ScInN2 (P3m1, No. 156) (biaxially strained by +3.6% in the (0001) plane) was studied in DFT (PBEsol), where its elastic Debye temperature equals 436.1 K.

ZrHfCN (P4/mmm, No. 123) was studied in DFT (PBEsol), where its elastic Debye temperature equals 625.0 K.

Within DFT (PBEsol), AlNbC2 (R-3m) is found to have an elastic Debye temperature of 746.5 K.

Within PET-OMAD-S (machine-learned potential), wurtzite CdTe (P63mc) is found to have an elastic Debye temperature of 154.4 K. In experiments on CdTe (F-43m), the Debye temperature is 158 K (from elastic constants, from measured elastic constants).

ZrWC (P3m1, No. 156) was studied in r2SCAN meta-GGA, where its elastic Debye temperature equals 422.9 K.

ZrVC2 (P4/mmm, No. 123) was studied in r2SCAN meta-GGA, where its elastic Debye temperature equals 797.0 K.

Within r2SCAN meta-GGA, TaWAl6 (Cmmm) is found to have an elastic Debye temperature of 508.0 K.

Within DFT (PBEsol), MgCdSe2 (P3m1, No. 156) is found to have an elastic Debye temperature of 200.2 K.